DFT results

formula  symmetry  system  method  cell volume per atom [Å³/atom]  lab value
Sr5W3O14  Cc  -  r²SCAN  14.3  -
BaIrRhO6  P312  -  PBEsol  14.7  -
NaInS2  P3m1  -  LDA  22.1  NaInS2 (R-3m): volume = 20.76 Å³/atom (diffraction)
C18H8N4Te2  C2/m  under 1 GPa pressure  rVV10  10.5  -